Calculated properties

According to HSE06, monoclinic AlIn3Ga2As2P4 (C2) has a calculated band gap of 1.62 eV.
According to HSE06, chalcopyrite BeSnAs2 has a calculated band gap of 1.32 eV.
According to r2SCAN, NbRuIn2Sn3 (R3m) has a calculated band gap of 0.00 eV.
According to HSE06, orthorhombic RbKSbF5 (Cmcm) has a calculated band gap of 6.08 eV.
According to HSE06, monoclinic Tl2SiSe2S (C2/m) has a calculated band gap of 2.21 eV.
At the PBEsol level, tetragonal LaLi4Ag2 (I4/mmm) (lattice fixed to that of LaPd4Ag2) shows a calculated band gap of 0.00 eV.
According to HSE06, orthorhombic GeTe3 (Pmm2) has a calculated band gap of 0.00 eV.
According to HSE06, orthorhombic Na3GaBr4 (Cmmm) has a calculated band gap of 3.96 eV.
At the r2SCAN level, cubic V6AuSi (Pm-3) shows a calculated band gap of 0.00 eV.
According to HSE06, rhombohedral Cu3Ir3S8 (R-3m) has a calculated band gap of 0.00 eV.
In experiments on InTe (I4/mcm), the band gap is 0.22 eV (polycrystal, optical absorption). According to HSE06, InTe (C2/m) has a calculated band gap of 1.38 eV.
At the r2SCAN level, orthorhombic Sc2Ge5 (Imma) shows a calculated band gap of 0.00 eV.
According to HSE06, trigonal CsBiGeI6 (P312) has a calculated band gap of 3.13 eV.
At the HSE06 level, MnNb2O6 (Pbcn) shows a calculated band gap of 3.64 eV.
According to MVS, C10H14O4Pt (P-1) has a calculated band gap of 2.85 eV.
According to HSE06, a random solid solution of Y0.625Gd0.375NbO4 (C2/c) has a calculated band gap of 5.24 eV.